Simulation summary

We ran r2SCAN+rVV10 on sulvanite-type copper vanadium telluride (temperature: 300) and found that its phonon thermal conductivity κ_ph in the direction where it is highest, from the Boltzmann equation with r2SCAN at 300 K is 6.91 W/m-K, its average lattice thermal conductivity κ_L at 300 K without isotope scattering (Boltzmann transport equation, r2SCAN) is 7.06 W/m-K, its four-phonon contribution to the total scattering rate of heat-carrying phonons at 300 K (BTE, r2SCAN) is 11.9 %, its phonon mean free path at 50% cumulative lattice thermal conductivity at 300 K (BTE, r2SCAN) is 109.6 nm, its phononic thermal conductivity κ_ph parallel to the crystallographic a axis at 300 K from the BTE at the r2SCAN level is 6.91 W/m-K and its κ_lat,b (300 K, BTE, r2SCAN) is 6.91 W/m-K.
When CuAlTe2 (space group I-42d) is calculated with r²SCAN, the phonon thermal conductivity κ_ph in the direction where it is highest, from the Boltzmann equation with r2SCAN at 300 K is 9.91 W/m-K.
When ZnCdS₂ (space group P-4m2, no. 115) is calculated with r²SCAN, the phonon thermal conductivity κ_ph in the direction where it is highest, from the Boltzmann equation with r2SCAN at 300 K is 14.33 W/m-K.
When Sn₃ZrO₈ (space group P2, no. 3) is calculated with r²SCAN, the phonon thermal conductivity κ_ph in the direction where it is highest, from the Boltzmann equation with r2SCAN at 300 K is 17.42 W/m-K.
We ran r2SCAN+rVV10 on Se₈S (space group C2, no. 5) and found that its phonon thermal conductivity κ_ph in the direction where it is highest, from the Boltzmann equation with r2SCAN at 300 K is 3.16 W/m-K.
We ran r2SCAN+rVV10 on CuAu3Ga3AlTe8 (space group P-4) (temperature: 300) and found that its phonon thermal conductivity κ_ph in the direction where it is highest, from the Boltzmann equation with r2SCAN at 300 K is 0.47 W/m-K, its average lattice thermal conductivity κ_L at 300 K without isotope scattering (Boltzmann transport equation, r2SCAN) is 0.46 W/m-K, its four-phonon contribution to the total scattering rate of heat-carrying phonons at 300 K (BTE, r2SCAN) is 31.2 %, its phonon mean free path at 50% cumulative lattice thermal conductivity at 300 K (BTE, r2SCAN) is 5.6 nm, its phononic thermal conductivity κ_ph parallel to the crystallographic a axis at 300 K from the BTE at the r2SCAN level is 0.47 W/m-K and its κ_lat,b (300 K, BTE, r2SCAN) is 0.47 W/m-K.
When chalcopyrite lithium indium telluride is calculated with r2SCAN+rVV10, the phonon thermal conductivity κ_ph in the direction where it is highest, from the Boltzmann equation with r2SCAN at 300 K is 5.30 W/m-K.
We ran r²SCAN on MgTeO₄ (space group P2/c, no. 13) and found that its phonon thermal conductivity κ_ph in the direction where it is highest, from the Boltzmann equation with r2SCAN at 300 K is 16.98 W/m-K and its lattice thermal conductivity enhancement on isotopic purification at 300 K (r2SCAN) is 2.33 %.
We ran r²SCAN on chalcopyrite copper gallium telluride (space group I-42d, no. 122) (temperature: 300) and found that its phonon thermal conductivity κ_ph in the direction where it is highest, from the Boltzmann equation with r2SCAN at 300 K is 11.87 W/m-K, its average lattice thermal conductivity κ_L at 300 K without isotope scattering (Boltzmann transport equation, r2SCAN) is 12.09 W/m-K, its four-phonon contribution to the total scattering rate of heat-carrying phonons at 300 K (BTE, r2SCAN) is 15.0 %, its phonon mean free path at 50% cumulative lattice thermal conductivity at 300 K (BTE, r2SCAN) is 172.0 nm, its phononic thermal conductivity κ_ph parallel to the crystallographic a axis at 300 K from the BTE at the r2SCAN level is 11.87 W/m-K and its κ_lat,b (300 K, BTE, r2SCAN) is 11.87 W/m-K. Measurements on it find a thermal conductivity of 6.7 W/(m K) (300 K, less the electrons' part, lattice part).
We ran r2SCAN+rVV10 on GeS2 (space group Ibam) and found that its phonon thermal conductivity κ_ph in the direction where it is highest, from the Boltzmann equation with r2SCAN at 300 K is 18.79 W/m-K.
We ran r²SCAN on MnSiN₂ (manganese silicon nitride) (space group Pna2₁, no. 33) (temperature: 300) (remark: without scattering by spins) and found that its phonon thermal conductivity κ_ph in the direction where it is highest, from the Boltzmann equation with r2SCAN at 300 K is 44.34 W/m-K, its average lattice thermal conductivity κ_L at 300 K without isotope scattering (Boltzmann transport equation, r2SCAN) is 43.81 W/m-K, its phononic thermal conductivity κ_ph parallel to the crystallographic a axis at 300 K from the BTE at the r2SCAN level is 44.34 W/m-K, its κ_lat,b (300 K, BTE, r2SCAN) is 42.62 W/m-K and its κ_L along c at 300 K (r2SCAN-BTE) is 44.20 W/m-K.
When Rb2BaPb2UO9 (space group P-3c1) (temperature: 300) is calculated with r²SCAN, the phonon thermal conductivity κ_ph in the direction where it is highest, from the Boltzmann equation with r2SCAN at 300 K is 3.08 W/m-K, the average lattice thermal conductivity κ_L at 300 K without isotope scattering (Boltzmann transport equation, r2SCAN) is 3.01 W/m-K, the four-phonon contribution to the total scattering rate of heat-carrying phonons at 300 K (BTE, r2SCAN) is 9.8 %, the phonon mean free path at 50% cumulative lattice thermal conductivity at 300 K (BTE, r2SCAN) is 17.6 nm, the phononic thermal conductivity κ_ph parallel to the crystallographic a axis at 300 K from the BTE at the r2SCAN level is 2.92 W/m-K and the κ_lat,b (300 K, BTE, r2SCAN) is 2.92 W/m-K.
We ran r2SCAN+rVV10 on Al₂AgAsSe₂ (space group I-4m2, no. 119) and found that its phonon thermal conductivity κ_ph in the direction where it is highest, from the Boltzmann equation with r2SCAN at 300 K is 2.61 W/m-K.
We ran r²SCAN on Al₃AgNa₂Se₆ (space group C2/c, no. 15) (temperature: 300) and found that its phonon thermal conductivity κ_ph in the direction where it is highest, from the Boltzmann equation with r2SCAN at 300 K is 0.60 W/m-K, its average lattice thermal conductivity κ_L at 300 K without isotope scattering (Boltzmann transport equation, r2SCAN) is 0.49 W/m-K, its four-phonon contribution to the total scattering rate of heat-carrying phonons at 300 K (BTE, r2SCAN) is 23.0 %, its phonon mean free path at 50% cumulative lattice thermal conductivity at 300 K (BTE, r2SCAN) is 3.8 nm, its phononic thermal conductivity κ_ph parallel to the crystallographic a axis at 300 K from the BTE at the r2SCAN level is 0.60 W/m-K and its κ_lat,b (300 K, BTE, r2SCAN) is 0.53 W/m-K.
We ran r²SCAN on BaCa2O3 (space group P-3m1) and found that its phonon thermal conductivity κ_ph in the direction where it is highest, from the Boltzmann equation with r2SCAN at 300 K is 4.32 W/m-K.
We ran r²SCAN on Al₆RbCsGe₂Sb₄ (space group Pm, no. 6) (temperature: 300) and found that its phonon thermal conductivity κ_ph in the direction where it is highest, from the Boltzmann equation with r2SCAN at 300 K is 1.13 W/m-K, its average lattice thermal conductivity κ_L at 300 K without isotope scattering (Boltzmann transport equation, r2SCAN) is 1.07 W/m-K, its four-phonon contribution to the total scattering rate of heat-carrying phonons at 300 K (BTE, r2SCAN) is 23.8 %, its phonon mean free path at 50% cumulative lattice thermal conductivity at 300 K (BTE, r2SCAN) is 6.0 nm, its phononic thermal conductivity κ_ph parallel to the crystallographic a axis at 300 K from the BTE at the r2SCAN level is 0.99 W/m-K and its κ_lat,b (300 K, BTE, r2SCAN) is 1.13 W/m-K.
We ran r2SCAN+rVV10 on SnPbGe₂Te₄ (space group R3m, no. 160) (temperature: 300) and found that its phonon thermal conductivity κ_ph in the direction where it is highest, from the Boltzmann equation with r2SCAN at 300 K is 1.16 W/m-K, its average lattice thermal conductivity κ_L at 300 K without isotope scattering (Boltzmann transport equation, r2SCAN) is 1.04 W/m-K, its four-phonon contribution to the total scattering rate of heat-carrying phonons at 300 K (BTE, r2SCAN) is 16.0 %, its phonon mean free path at 50% cumulative lattice thermal conductivity at 300 K (BTE, r2SCAN) is 4.8 nm, its phononic thermal conductivity κ_ph parallel to the crystallographic a axis at 300 K from the BTE at the r2SCAN level is 1.16 W/m-K and its κ_lat,b (300 K, BTE, r2SCAN) is 1.16 W/m-K.
We ran r²SCAN on BaLa2ZnS5 (space group I4/mcm) and found that its phonon thermal conductivity κ_ph in the direction where it is highest, from the Boltzmann equation with r2SCAN at 300 K is 1.40 W/m-K.
When Li2GeSe3 (space group Cmc21) is calculated with r²SCAN, the phonon thermal conductivity κ_ph in the direction where it is highest, from the Boltzmann equation with r2SCAN at 300 K is 3.31 W/m-K.
When alpha-molybdenum ditelluride (temperature: 300) is calculated with r2SCAN+rVV10, the phonon thermal conductivity κ_ph in the direction where it is highest, from the Boltzmann equation with r2SCAN at 300 K is 25.92 W/m-K, the average lattice thermal conductivity κ_L at 300 K without isotope scattering (Boltzmann transport equation, r2SCAN) is 19.31 W/m-K, the four-phonon contribution to the total scattering rate of heat-carrying phonons at 300 K (BTE, r2SCAN) is 3.8 %, the phonon mean free path at 50% cumulative lattice thermal conductivity at 300 K (BTE, r2SCAN) is 99.0 nm, the phononic thermal conductivity κ_ph parallel to the crystallographic a axis at 300 K from the BTE at the r2SCAN level is 25.92 W/m-K and the κ_lat,b (300 K, BTE, r2SCAN) is 25.92 W/m-K. Experiment gives it a thermal conductivity of 19 W/(m K) (single crystal, in the basal plane, 300 K, beam-offset TDTR).
When Bi₂Ga₂NaKSb₆ (space group Pmn2₁, no. 31) (temperature: 300) is calculated with r2SCAN+rVV10, the phonon thermal conductivity κ_ph in the direction where it is highest, from the Boltzmann equation with r2SCAN at 300 K is 1.85 W/m-K, the average lattice thermal conductivity κ_L at 300 K without isotope scattering (Boltzmann transport equation, r2SCAN) is 0.92 W/m-K, the four-phonon contribution to the total scattering rate of heat-carrying phonons at 300 K (BTE, r2SCAN) is 15.1 %, the phonon mean free path at 50% cumulative lattice thermal conductivity at 300 K (BTE, r2SCAN) is 15.1 nm, the phononic thermal conductivity κ_ph parallel to the crystallographic a axis at 300 K from the BTE at the r2SCAN level is 1.85 W/m-K and the κ_lat,b (300 K, BTE, r2SCAN) is 0.47 W/m-K.
We ran r²SCAN on Tl₂GaTiAs₃O₁₂ (space group P2₁3, no. 198) (temperature: 300) and found that its phonon thermal conductivity κ_ph in the direction where it is highest, from the Boltzmann equation with r2SCAN at 300 K is 0.99 W/m-K, its average lattice thermal conductivity κ_L at 300 K without isotope scattering (Boltzmann transport equation, r2SCAN) is 0.99 W/m-K, its four-phonon contribution to the total scattering rate of heat-carrying phonons at 300 K (BTE, r2SCAN) is 15.2 %, its phonon mean free path at 50% cumulative lattice thermal conductivity at 300 K (BTE, r2SCAN) is 0.9 nm, its phononic thermal conductivity κ_ph parallel to the crystallographic a axis at 300 K from the BTE at the r2SCAN level is 0.99 W/m-K and its κ_lat,b (300 K, BTE, r2SCAN) is 0.99 W/m-K.
When Cd₃HgSb₃As₂P₃ (space group P1, no. 1) is calculated with r²SCAN, the phonon thermal conductivity κ_ph in the direction where it is highest, from the Boltzmann equation with r2SCAN at 300 K is 1.34 W/m-K, the average lattice thermal conductivity κ_L at 300 K without isotope scattering (Boltzmann transport equation, r2SCAN) is 1.04 W/m-K, the four-phonon contribution to the total scattering rate of heat-carrying phonons at 300 K (BTE, r2SCAN) is 15.9 %, the phonon mean free path at 50% cumulative lattice thermal conductivity at 300 K (BTE, r2SCAN) is 28.7 nm, the phononic thermal conductivity κ_ph parallel to the crystallographic a axis at 300 K from the BTE at the r2SCAN level is 1.00 W/m-K and the κ_lat,b (300 K, BTE, r2SCAN) is 0.79 W/m-K.
We ran r2SCAN+rVV10 on AlSb (aluminum antimonide) and found that its phonon thermal conductivity κ_ph in the direction where it is highest, from the Boltzmann equation with r2SCAN at 300 K is 56.30 W/m-K and its isotope effect P = κ_pure/κ_nat − 1 on the lattice thermal conductivity at 300 K in vdW-corrected r2SCAN is 4.25 %.
When monoclinic lanthanum tantalate is calculated with r²SCAN, the phonon thermal conductivity κ_ph in the direction where it is highest, from the Boltzmann equation with r2SCAN at 300 K is 4.19 W/m-K.
We ran r2SCAN+rVV10 on ScAsTe3 (space group R3m) (temperature: 300) and found that its phonon thermal conductivity κ_ph in the direction where it is highest, from the Boltzmann equation with r2SCAN at 300 K is 2.84 W/m-K, its average lattice thermal conductivity κ_L at 300 K without isotope scattering (Boltzmann transport equation, r2SCAN) is 2.24 W/m-K, its four-phonon contribution to the total scattering rate of heat-carrying phonons at 300 K (BTE, r2SCAN) is 10.7 %, its phonon mean free path at 50% cumulative lattice thermal conductivity at 300 K (BTE, r2SCAN) is 15.3 nm, its phononic thermal conductivity κ_ph parallel to the crystallographic a axis at 300 K from the BTE at the r2SCAN level is 2.84 W/m-K and its κ_lat,b (300 K, BTE, r2SCAN) is 2.84 W/m-K.
When Sn₅Te₆ (space group C2/m, no. 12) (temperature: 300) is calculated with r²SCAN (remark: without scattering by electrons; metallic, and in good metals electrons carry most of the heat; the lattice part leaves out scattering by electrons, so may be too high), the phonon thermal conductivity κ_ph in the direction where it is highest, from the Boltzmann equation with r2SCAN at 300 K is 1.39 W/m-K, the average lattice thermal conductivity κ_L at 300 K without isotope scattering (Boltzmann transport equation, r2SCAN) is 1.12 W/m-K, the phononic thermal conductivity κ_ph parallel to the crystallographic a axis at 300 K from the BTE at the r2SCAN level is 1.19 W/m-K, the κ_lat,b (300 K, BTE, r2SCAN) is 1.02 W/m-K and the κ_L along c at 300 K (r2SCAN-BTE) is 1.28 W/m-K.